## SrLi2Nb2O7 (I4/mmm, 24 atoms per cell, diffraction)
Experimental results
conventional cell volume: 282.2 Å³, or 11.76 Å³ per atom

## SrTa2Bi2O9 (Aea2, 56 atoms per cell, diffraction)
Experimental results
conventional cell volume: 769.3 Å³, or 13.74 Å³ per atom

## C11H5O2 (P-1, 36 atoms per cell, 113 K, diffraction)
Experimental results
conventional cell volume: 372.7 Å³, or 10.35 Å³ per atom

## Zn3P2 (tetragonal, P42/nmc, 40 atoms per cell)
Experimental results
conventional cell volume: 750.7 Å³, or 18.77 Å³ per atom

## As (trigonal, R-3m, hexagonal axes, 6 atoms per cell)
Experimental results
conventional cell volume: 129.1 Å³, or 21.52 Å³ per atom

## B6As (hexagonal, R-3m, hexagonal axes, Z = 6)
Experimental results
conventional cell volume: 388.5 Å³, or 9.25 Å³ per atom

## CeAlGe (I41md, Z = 4, powder X-ray diffraction)
Experimental results
conventional cell volume: 269.9 Å³, or 22.49 Å³ per atom

## CdDy (CsCl type, Pm-3m, Z = 1, 298 K)
Experimental results
conventional cell volume: 51.31 Å³, or 25.66 Å³ per atom

## CdSnAs2 (chalcopyrite, I-42d, 16 atoms per cell, 298 K)
Experimental results
conventional cell volume: 442.1 Å³, or 27.63 Å³ per atom

## H6C5N2O4 (Pnma, Z = 4, 200 K, diffraction)
Experimental results
conventional cell volume: 636.4 Å³, or 9.36 Å³ per atom

## LuMnO3 (hexagonal, P63cm, Z = 6)
Experimental results
conventional cell volume: 361.2 Å³, or 12.04 Å³ per atom

## CuYO2 (delafossite, R-3m, hexagonal axes, 12 atoms per cell)
Experimental results
conventional cell volume: 185.2 Å³, or 15.44 Å³ per atom

## SnSb4Te7 (P-3m1, Z = 1, powder, X-ray diffraction)
Experimental results
conventional cell volume: 383 Å³, or 31.92 Å³ per atom

## NaCl (fcc, Fm-3m, 8 atoms per cell, 0 K, extrapolated from room temperature to static limit, zero-point motion removed)
Experimental results
conventional cell volume: 173.7 Å³, or 21.72 Å³ per atom

## SrF2 (Fm-3m, Z = 4, 300 K)
Experimental results
conventional cell volume: 195.1 Å³, or 16.26 Å³ per atom

## NiSbS (P213, Z = 4, X-ray powder diffraction)
Experimental results
conventional cell volume: 208.6 Å³, or 17.39 Å³ per atom

## RbCa2NaNb4O13 (P4/mmm, 21 atoms per cell)
Experimental results
conventional cell volume: 283 Å³, or 13.47 Å³ per atom

## Mg3N2 (Ia-3, Z = 16, time-of-flight neutron powder diffraction)
Experimental results
conventional cell volume: 985.9 Å³, or 12.32 Å³ per atom

## KAl11O17 (D5_6, P63/mmc, 58 atoms per cell)
Experimental results
conventional cell volume: 614.8 Å³, or 10.60 Å³ per atom

## Fe3Al2(SiO4)3 (almandine (garnet), Ia-3d, 160 atoms per cell)
Experimental results
conventional cell volume: 1530 Å³, or 9.56 Å³ per atom

## Y3Pd (Pnma, 16 atoms per cell, powder X-ray diffraction)
Experimental results
conventional cell volume: 442.6 Å³, or 27.66 Å³ per atom

## Ag (Fm-3m, 4 atoms per cell, diffraction)
Experimental results
conventional cell volume: 67.47 Å³, or 16.87 Å³ per atom

## CaCO3 (R-3c, hexagonal axes, 30 atoms per cell, diffraction)
Experimental results
conventional cell volume: 368.2 Å³, or 12.27 Å³ per atom

## K3InAu5 (Imma, Z = 4, 293 K, diffraction)
Experimental results
conventional cell volume: 928.9 Å³, or 25.80 Å³ per atom